Computed values

crystal; space group; system; theory; remark; result; experimental value
HfV2Fe9; No. 166; -; DFT (r2SCAN); -; "energy above hull 119 meV/atom; cohesive energy 4.83 eV/atom; states at Fermi level 0.48 per eV per atom; unenhanced Sommerfeld coefficient 13.6 mJ/(mol K²); density 8.21 g/cm³; formation energy with spin-orbit coupling -0.026 eV/atom"; -
Sr4Pd2Ag5; No. 10; -; DFT (r2SCAN); -; "energy above hull 62 meV/atom; cohesive energy 3.05 eV/atom; states at Fermi level 0.37 per eV per atom; unenhanced Sommerfeld coefficient 9.7 mJ/(mol K²); density 6.44 g/cm³"; -
C8H12Br4; P21/c; -; r²SCAN+rVV10; -; "vibrational entropy (50 K) 67 J/(mol K); vibrational entropy (100 K) 139 J/(mol K); vibrational entropy (200 K) 242 J/(mol K); vibrational entropy (298 K) 324 J/(mol K); vibrational entropy (600 K) 533 J/(mol K); vibrational entropy (1000 K) 746 J/(mol K)"; -
CsCl-type RhGa; -; -; PBEsol+DMFT; -; electronic heat capacity coefficient γ 1.584 mJ/(mol K²); -
titanium(III) oxide (Ti2O3); No. 60; -; PBEsol+DMFT; doubtful: the cells may differ in a second way, such as a distortion that only some of them made, so their differences needn't come from the stated change; electronic heat capacity coefficient γ 5.980 mJ/(mol K²); -
Y8CP3Se3; No. 166; -; DFT (r2SCAN); -; "energy above hull 42 meV/atom; cohesive energy 5.57 eV/atom; states at Fermi level 0.44 per eV per atom; unenhanced Sommerfeld coefficient 15.5 mJ/(mol K²); density 4.84 g/cm³"; -
ThGa2; No. 191; -; DFT (r2SCAN); -; "energy above hull 6 meV/atom; cohesive energy 4.61 eV/atom; states at Fermi level 0.19 per eV per atom; unenhanced Sommerfeld coefficient 1.32 mJ/(mol K²); density 9.27 g/cm³; formation energy with spin-orbit coupling -0.741 eV/atom"; ThGa2 (I41/amd): formation enthalpy = -165.3 kJ/mol, or -0.5711 eV/atom (298.15 K, high-temperature gallium solution calorimetry)
CuNiF5; No. 2; -; DFT (r2SCAN); -; "energy above hull 51 meV/atom; cohesive energy 3.71 eV/atom; states at Fermi level 0.16 per eV per atom; unenhanced Sommerfeld coefficient 2.59 mJ/(mol K²); density 4.40 g/cm³"; -
MnFeCoNi; I-4m2; at 3 GPa; PBEsol+DMFT; -; electronic heat capacity coefficient γ 62.56 mJ/(mol K²); -
HfTa2Co2CuInSn2; No. 156; -; r²SCAN, quasi-harmonic to first order, at constant pressure, with the electrons' part, if any; -; heat capacity at constant pressure at 300 K by r2SCAN 213.3 J/(mol K); -
ZnH(OH); No. 198; -; r²SCAN, harmonic, at constant volume; -; harmonic heat capacity at 298 K by r2SCAN 58.4 J/(mol K); -
La3NbSb5; No. 193; -; r²SCAN+rVV10; -; "energy above hull 42 meV/atom; cohesive energy 4.80 eV/atom; states at Fermi level 0.43 per eV per atom; unenhanced Sommerfeld coefficient 9.09 mJ/(mol K²); density 7.47 g/cm³; formation energy with spin-orbit coupling -1.092 eV/atom"; -